Simulation summary

According to r²SCAN+rVV10, Cd1 Cu2 Ge1 Se2 Te2 (Fmm2) has an average partial charge on copper by Bader partitioning of 0.32 e, an average partial charge on cadmium by Bader partitioning of 0.68 e, an average partial charge on germanium by Bader partitioning of 0.68 e, an average partial charge on tellurium by Bader partitioning of -0.35 e and an average partial charge on selenium by Bader partitioning of -0.65 e.

According to HSEsol, Pd2 Sb2 Sr1(100) surface (P4/nmm) (9.3 Å film) (remark: doubtful: it includes the strain energy of another functional's geometry) has a specific surface energy of 0.81 J m⁻².

At the DFT (r2SCAN) level, Ga1 Ni4 Sc5 (P4/mmm) shows a Vzz(Ga) of -3.68 ×10²¹ V/m², a Ga-site field-gradient asymmetry parameter of 0.00, a magnitude of CQ(Ga) of 15.2 MHz and a highest-frequency Ga NQR line of 7.62 MHz.

At the r²SCAN+U level, thallium purple bronze TlMo₆O₁₇ shows a shear modulus of 39.4 GPa, a Young's modulus (Y) of 98.3 GPa, a Poisson ratio of 0.25, a ρ_calc of 4.65 g/cc, a bulk modulus of 56.4 GPa and a universal anisotropy of 0.96.

At the DFT (r2SCAN) level, Ni1 Rh5 Y6 (Cmmm) shows a width of the hyperbolic frequency range of 0.00 eV and a ⟨ε2^inter⟩ (800–2500 nm) of 33.

At the DFT-PBEsol level, AgBiTe2 (I-42d) shows a volume per atom of 37.0 Å³/atom. Experimentally, AgBiTe2 (P-3m1) has a volume of 29.89 Å³/atom (diffraction).

According to DFT (r2SCAN), Ga1 Mn1 Pt1 Rh1 (I4̄m2) has a L* (CIELAB colour) of 81, an a* of -1, a b* (CIELAB color) of -1 and a CIELAB chroma C* of 2.

At the HISS level, VPt2Ag (P4/mmm) shows a calculated electronic band gap of 0.00 eV.

According to M06, Br1 Ca2 Cu1 O2 (R3̄m) has a calculated minimum direct band gap of 5.252 eV.

At the r²SCAN+rVV10 level, BiInS3 (P21/m) (at 300 K) shows a third- to second-order force ratio F3/F2 in percent at classical thermal displacements of 19, a percentage share of four-phonon interactions in the scattering of heat-conducting phonons of 8 and a percentage contribution of tunneling to thermal conductivity of 14.

According to r²SCAN+rVV10, La4 N2 S1 Te2 (C2/m) (at 300 K) has a lattice thermal conductivity (kL) of 3.6 W/m·K, an isotope-pure lattice thermal conductivity (LTC) of 3.6 W/m·K, a lattice thermal conductivity at a grain size of 100 nm of 2.7 W/m·K, a lattice thermal diffusivity (D_lat) of 2.5 mm²/s, a CV of 1.43 MJ/(m³ K) and a heat-capacity-weighted anharmonic phonon linewidth as a percentage of frequency of 1.4.

According to DFT (r2SCAN), Zr3Si2 on AlGaAs2(110) has an energy per unit interface area of 0.75 J m⁻².

According to r²SCAN+rVV10, C₁₆H₁₇N (P2₁) has a volume per atom of 9.1 Å³/atom.

At the DFT (r2SCAN) level, Ti3NbAl3 (P63/m) shows a 11 component of the elastic stiffness tensor in Voigt notation of 235 GPa, a 12 component of the elastic stiffness tensor in Voigt notation of 75.6 GPa, a 13 component of the elastic stiffness tensor in Voigt notation of 82.9 GPa, a 33 component of the elastic stiffness tensor in Voigt notation of 222 GPa and a 44 component of the elastic stiffness tensor in Voigt notation of 67.2 GPa.

According to r²SCAN+U, Br4 I2 K2 U1 (C2/m) has an average partial charge on potassium by Bader partitioning of 0.88 e, an average partial charge on uranium by Bader partitioning of 2.18 e, an average partial charge on iodine by Bader partitioning of -0.63 e and an average partial charge on bromine by Bader partitioning of -0.67 e.

According to DFT (r2SCAN), a WGe₂/4H-SiC(0001) Schottky junction has an energy per unit interface area of 2.08 J m⁻².

At the DFT (r2SCAN) level, Au1 Pb1 Pr1 (P6₃/mmc) shows a resistivity–mean free path product along the worst axis of 65.4 ×10⁻¹⁶ Ω m².

According to r²SCAN+rVV10, Co₂MnSi(211)/As₂Te₃(100) has a d_min (film–substrate) of 2.24 Å and an interfacial dipole of -0.304 eV.

At the DFT-PBEsol level, TiCu2In (Fm-3m) (on the lattice of ScCu2In) shows an average distance from each atom to its closest neighbor of 2.737 Å and an average distance from the Ti site to its 8 nearest neighbors of 2.737 Å.

According to r²SCAN+rVV10, AuS3Br (P1) has a Vzz(Br) of 33.3 ×10²¹ V/m², a Br-site field-gradient asymmetry parameter of 0.13, a magnitude of CQ(Br) of 248 MHz and a highest-frequency Br NQR line of 125 MHz.

According to DFT (r2SCAN), Hf1 O6 Si2 (C2/c) (at 300 K) has a κ_lat (a axis) of 9.4 W/m·K, a κL,b of 9.6 W/m·K and a lattice thermal conductivity along the c axis of 13 W/m·K.

At the rVV10 level, a free-standing 2D crystal of In2 S1 Se1 (P6₃mc) (2 layers) shows a direction-averaged hole mass mh (harmonic mean) of 2.694 m_e.

At the hybrid DFT (HSE06) level, Cd2 S1 Te1 (P4̄m2) (elements: metals) shows a formation energy E_f of the most favorable swap defect between two different elements of 3.44 eV.

According to GW (G0W0@r²SCAN), forsterite (Mg2SiO4) (Pnma) has a calculated electronic band gap of 8.40 eV. When it is measured, the band gap is 8.7 eV (forsterite, 300 K, normal-incidence specular reflectance).

According to hybrid DFT (HSE06), C₃₄H₃₂N₂O₄ (P1̄) has a calculated electronic band gap of 2.54 eV.

According to HSE12, Hf2 In2 N1 (R3̄m) (at 12 GPa) has a volume per atom of 17.2 Å³/atom.

According to DFT (r2SCAN), Ca1 O3 Sr2 (P3̄m1) has a magnitude of CQ(Ca) of 1.40 MHz and a highest-frequency Ca NQR line of 0.300 MHz.

According to r²SCAN+rVV10, Hg1 In2 Se3 (C2/m) has a per-atom electron population of the occupied Hg(5d) states of 9.9, a centre of gravity of the occupied Hg 5d states with respect to the top of the valence band of -6.33 eV, a per-atom electron population of the occupied In(5s) states of 1.1, a centre of gravity of the occupied In 5s states with respect to the top of the valence band of -5.60 eV, a per-atom electron population of the occupied In(5p) states of 1.7 and a per-atom electron population of the occupied Se(4p) states of 4.6.

At the DFT (r2SCAN) level, Ni2GaGe (P21) shows a Vzz(Ga) of -5.04 ×10²¹ V/m², a Ga-site field-gradient asymmetry parameter of 0.12, a magnitude of CQ(Ga) of 20.8 MHz, a highest-frequency Ga NQR line of 10.4 MHz, a Vzz(Ge) of -7.22 ×10²¹ V/m² and a Ge-site field-gradient asymmetry parameter of 0.18.

According to DFT-PBEsol, Co1 Pd1 Sc1 Sn1(100) surface (P4/nmm) has a work function Φ of 3.96 eV.

According to DFT (r2SCAN), NiPt4Ag3 (P3m1) (remark: doubtful) has a magnetization M of 0.22 μB/atom.

At the DFT (r2SCAN) level, Cs2Ni2US4 (C2/m) shows a resistivity–mean free path product along the worst axis of 736 ×10⁻¹⁶ Ω m² and a spin polarization P of the electric current of 100 %.